AsCaGa in Pnma, no. 62 by DFT-r2SCAN -> calculated VBM–CBM gap 0.00 eV
T′-Nd2CuO4 in I4/mmm by DFT-HSE06 (remark: 4f levels left out) -> calculated VBM–CBM gap 2.34 eV
Ba₂CdO₃ in P3̄m1, no. 164 by DD-RSH-CAM -> calculated VBM–CBM gap 3.97 eV
Ge₂NiRuSr in I4̄m2, no. 119 by HISS -> calculated VBM–CBM gap 0.00 eV
Li₂PPt in R3m, no. 160 by DFT-r2SCAN -> calculated VBM–CBM gap 0.00 eV
CsO₄PPb in Pnma, no. 62 by DFT-HSE06 -> calculated VBM–CBM gap 5.30 eV
F₃HPb in P2₁/m, no. 11 by DFT-r2SCAN -> calculated VBM–CBM gap 4.98 eV
MoV₄ in R3̄m, no. 166, pressurized to 8 GPa by DFT (LDA) -> calculated VBM–CBM gap 0.00 eV
C31H19N3 in Cc, -1.5% biaxial strain in the (001) plane by HSE06+D3(BJ) -> calculated VBM–CBM gap 3.18 eV
GeNiSr₂ in R3m, no. 160 by DFT-HSE06 -> calculated VBM–CBM gap 0.00 eV
AlCu₆Ga₂ in C2/m, no. 12 by DFT-r2SCAN -> calculated VBM–CBM gap 0.00 eV
Mg₀.₈₇₅Ni₀.₁₂₅TiO₃ in R3̄, no. 148, random mixed crystal by DFT-HSE06 -> calculated VBM–CBM gap 4.65 eV
AsCu₂LiS₄ in I4̄2m, no. 121 by DFT-r2SCAN -> calculated VBM–CBM gap 0.83 eV
iridium disulfide (IrS₂) in P3̄m1, no. 164 by rev-vdW-DF2 -> calculated VBM–CBM gap 0.00 eV [measured: IrS2 (Pnma): optical gap = 0.9 eV (300 K, direct)]
F₂OSb₂Sr₂Ti₂ in I4/mmm, no. 139, +2.25% (001) biaxial strain by DFT-r2SCAN -> calculated VBM–CBM gap 0.00 eV
Cs₄In₂S₅ in P1̄, no. 2 by DFT-HSE06 -> calculated VBM–CBM gap 3.28 eV
GeIn₂Te in I4̄2d, no. 122, +1.6% (001) biaxial strain by DFT-HSE06 -> calculated VBM–CBM gap 0.32 eV
Ge₃Hf₄SiTi₂ in Amm2, no. 38, under uniaxial strain of -1.2% in the [100] direction by BLYP -> calculated VBM–CBM gap 0.00 eV
LuRbSTe₂Zn in Cmcm, no. 63 by DFT-HSE06 -> calculated VBM–CBM gap 2.00 eV
Cd₂F₉LiRb₃ in P3̄m1, no. 164 by DFT-r2SCAN -> calculated VBM–CBM gap 0.00 eV
HfS₃SeTa in P3m1, no. 156 by DFT-HSE06 -> calculated VBM–CBM gap 0.00 eV
Se₃V in P2₁/m, no. 11 by DFT-HSE06 -> calculated VBM–CBM gap 0.07 eV
lithium indium oxide (LiInO₂) in R3̄m, no. 166 by DFT-HSE06 -> calculated VBM–CBM gap 3.98 eV [measured: LiInO2 (tetragonal, I41/amd): band gap = 4.0 eV (powder, UV-vis diffuse reflectance)]
In5N2PAs2 in R3m, +2.4% biaxial strain in the (0001) plane, other dimensions held by HISS -> calculated VBM–CBM gap 0.00 eV